DFT results

r2SCAN+U predicts that RbPuF6 (R-3) has a magnetization of 0.26 T.
HSE06+BSE gives AgZnNbO4 (I-4) a lowest direct exciton binding energy of 0.936 eV, an energy of the lowest optically active exciton of 3.352 eV and a 589 nm refractive index with excitonic contributions included of 1.960.
PET-MAD-S 1.6 (machine-learned potential) gives NbO (Pm3̄m) (-1% uniaxial strain parallel to [111]) a cell volume per atom of 12.6 A^3/atom. In the lab, unstrained NbO (Pm-3m) shows a volume of 12.44 Å³/atom (diffraction).
r2SCAN+SOC gives Fr₂RbAt₃ (P3̄m1) a r²SCAN energy gap with spin-orbit interaction of 2.64 eV.
r2SCAN+U gives ilmenite-type MnTiO₃ a Pugh's ratio B/G of 2.55, a longitudinal sound velocity of 7.65 km/s, a transverse speed of sound of 3.88 km/s, an average speed of sound of 4.35 km/s, a Debye characteristic temperature of 584 K and a minimum lattice thermal conductivity κ_min of 1.7 W m-1 K-1.
r2SCAN predicts that Zr₂Pd₂In (P4/mbm) has a modulus of elasticity in shear of 52.5 GPa, a modulus of elasticity in tension of 140 GPa, a Poisson's coefficient ν of 0.33, a ρ of 8.77 g/cm³, a bulk modulus of 139 GPa and a universal anisotropy index (5G_V/GR + KV/KR − 6) of 0.07.
r2SCAN gives VMnB (P6̄2m) an unsigned quadrupole coupling constant (QCC) of Mn of 35.0 MHz and a max. NQR freq. (Mn) of 9.68 MHz.
r2SCAN predicts that TiPd5Sb (P4/mmm) has a bare intraband plasma frequency ħω_p of 2.30 eV, a smallest eigenvalue of the unscreened plasma frequency tensor of 1.85 eV, a plasmonic FOM (−Re ε/Im ε) at 633 nm of 0.02, a solar energy absorption of an opaque layer of 37 %, a fraction of daylight transmitted by a 10-nm-thick film of 12 % and a width of the hyperbolic frequency range of 0.00 eV.
r2SCAN gives Mg₂TiPd₃ (Cmmm) a reflectance at a wavelength of 450 nm of 46 %, a reflectance at a wavelength of 550 nm of 56 %, a reflectance at a wavelength of 633 nm of 55 % and a reflectance at a wavelength of 650 nm of 55 %.
r2SCAN+U gives K₂MnCl₂F₄ (I4/mmm) a hull distance of 9 meV atom⁻¹ and a ρ of 2.44 g/cm³.
r2SCAN predicts that Rh₂Zn₂Ge (P4/mbm) has a formation energy of -0.39 eV/atom.
r2SCAN+rVV10 predicts that C₁₄H₁₇N₃O₅ (P1̄) has a hull distance of 168 meV atom⁻¹, an energy of cohesion of 4.86 eV/atom and a ρ of 1.50 g/cm³.